{"compound": "Ba4SrH4(CN2)3", "space_group": "Pba2, #32", "method": "PBEsol ΔSCF, scaled to measurement", "estimated energy of Ce³⁺'s lowest 4f-5d absorption [eV]": 2.36}
{"compound": "(001) Al23 Ni6 Y4 surface", "space_group": "C2/m, #12", "system": "top layer Al, then Al and Al", "method": "r²SCAN", "outer atoms move out from slab middle (Al) [Å]": 0.18}